First-principles data

Formula  Space group  Functional  Remark  Result  experiment
Cu13CrGe3S16  P-43n  r2SCAN meta-GGA  the magnetic order is undecided  largest atomic moment 1.09 μB; magnetisation 0.01 T; size of the spin polarisation at Fermi level 7 %; lead of parallel spins over the best other order 2 meV per magnetic atom  -
Rb2N2Cl  Pmmm  r2SCAN meta-GGA  -  largest atomic moment 0.15 μB; magnetisation 0.00 T; lead of parallel spins over the best other order -5.2 meV per magnetic atom  -
Ti5ReO12  P-1  r2SCAN+U  -  largest atomic moment 0.73 μB; magnetisation 0.00 T; lead of parallel spins over the best other order -89 meV per magnetic atom  -
YCo2Ge2  I4/mmm  r2SCAN+rVV10  -  largest atomic moment 0.88 μB; magnetisation 0.00 T; size of the spin polarisation at Fermi level 0.00 %; lead of parallel spins over the best other order -26 meV per magnetic atom  -
KFe5O8  P4332  r2SCAN+U  -  largest atomic moment 3.90 μB; magnetisation 0.37 T; lead of parallel spins over the best other order -253 meV per magnetic atom  -
MnGe2Se4  Cc  r2SCAN meta-GGA  -  largest atomic moment 4.24 μB; magnetisation 0.00 T; lead of parallel spins over the best other order -13 meV per magnetic atom  -
CrVMoO7  P-1  r2SCAN+U  -  largest atomic moment 2.34 μB; magnetisation 0.00 T; lead of parallel spins over the best other order -5 meV per magnetic atom  -
Mn2VGa  Fm-3m  r2SCAN meta-GGA  -  largest atomic moment 3.38 μB; magnetisation 0.93 T; size of the spin polarisation at Fermi level 5 %  ordered moment 1.28 μB (for Mn, with roughly 8% anti-site disorder, at 6 K, by neutron diffraction), saturation moment per atom 0.45 μB (polycrystal, 5 K, SQUID VSM magnetisation)